Formula, Symmetry, Method, Remark, Result, lab value
GdCu3S3, R-3, r²SCAN, -, theoretical smallest direct gap 1.66 eV, -
MgScAlO4, P2/m, r2SCAN+rVV10, -, theoretical smallest direct gap 4.81 eV, -
Cu2ZnSnSe2S2, Fmm2, HSE06, -, theoretical smallest direct gap 0.83 eV, -
LiTl3Mo2O8, P63mc, r²SCAN, -, theoretical smallest direct gap 4.07 eV, -
LiCoO2 (lithium cobalt oxide), Pna21, HSE06, -, theoretical smallest direct gap 2.93 eV, -
CaMgS2, P2/m, r2SCANh, -, theoretical smallest direct gap 4.01 eV; crystal density 2.31 g/cm3, -
alpha-molybdenum trioxide, -, HSE06, -, theoretical smallest direct gap 4.27 eV, "MoO3 (orthorhombic alpha-MoO3, Pnma): smallest direct gap = 3.2 eV (nanostructure, diffuse reflectance spectroscopy)"
LuOI (lutetium oxyiodide), P4/nmm, r2SCANh, -, theoretical smallest direct gap 4.75 eV; theoretical band gap with SOC 4.14 eV; crystal density 7.45 g/cm3; E_hull (compound itself excluded from the hull) 6 meV per atom, -
Cs2Rb2BiH, Cmc21, HSE06, -, theoretical smallest direct gap 1.20 eV, -
SrSiF6 (strontium hexafluorosilicate), P42/mcm, HSE06, -, theoretical smallest direct gap 9.76 eV, -
Cu2ZnB2Se5, C2, HSE06, -, theoretical smallest direct gap 2.59 eV; crystal density 5.57 g/cm3; E_hull (compound itself excluded from the hull) 38 meV per atom, -
Cs2WO4 (cesium tungstate), R3m, r²SCAN, -, theoretical smallest direct gap 4.83 eV, -
LiYS2, Cmmm, HSE06, -, theoretical smallest direct gap 2.76 eV; crystal density 3.24 g/cm3; E_hull (compound itself excluded from the hull) 26 meV per atom, -
Hf4Ta2O13, Ima2, HSE06, -, theoretical smallest direct gap 4.40 eV; crystal density 10.60 g/cm3; E_hull (compound itself excluded from the hull) 24 meV per atom, -
KGaAsH, P3m1, HSE06, -, theoretical smallest direct gap 1.89 eV, -
SrBr2 (strontium bromide), Pnma, HSE06, -, theoretical smallest direct gap 5.64 eV, -
zincblende lithium iodide, -, HSE06, -, theoretical smallest direct gap 5.47 eV, LiI (Fm-3m): band gap = 5.9 eV
CaScNTe, P4/nmm, HSE06, -, theoretical smallest direct gap 2.19 eV; crystal density 4.28 g/cm3; E_hull (compound itself excluded from the hull) 394 meV per atom, -
RbCdHfF7, Cmcm, HSE06, -, theoretical smallest direct gap 7.44 eV, -
RbSbO2, C2/c, HSE06, -, theoretical smallest direct gap 3.32 eV; crystal density 4.55 g/cm3, -
Ag2BeI4, I-42m, HSE06, -, theoretical smallest direct gap 3.60 eV, -
RbIF6, Fm-3m, HSE06, -, theoretical smallest direct gap 5.50 eV; crystal density 2.41 g/cm3; E_hull (compound itself excluded from the hull) -36 meV per atom, -
LuGaO3, P63/mmc, HSE06, -, theoretical smallest direct gap 4.54 eV; crystal density 8.12 g/cm3, LuGaO3 (phase not stated): density = 8.8 g/cm³
Cs2TlGaF6, Fm-3m, PBE, -, theoretical smallest direct gap 5.30 eV, -
Sc(IO3)(SeO3), P3, HSE06, -, theoretical smallest direct gap 4.86 eV, -
LiGaSi2O6 clinopyroxene, C2/c, HSE06, -, theoretical smallest direct gap 6.64 eV; crystal density 3.72 g/cm3; E_hull (compound itself excluded from the hull) 39 meV per atom, -
SnBr2F2, I4/mmm, HSE06, -, theoretical smallest direct gap 2.79 eV, -
CaEr4Sn4Te11, C2/m, HSE06, 4f levels left out, theoretical smallest direct gap 1.58 eV, -
Li2SrGeSe4, I-42m, HSE06, -, theoretical smallest direct gap 2.22 eV, -
Sc3InN4, Pm-3m, HSE06, -, theoretical smallest direct gap 1.80 eV, -
Bi2InTe3Cl3, R3, HSE06, -, theoretical smallest direct gap 2.45 eV; theoretical band gap with SOC 1.48 eV, -
CsAlPoTe, Fmmm, HSEsol, -, theoretical smallest direct gap 2.70 eV; crystal density 5.55 g/cm3, -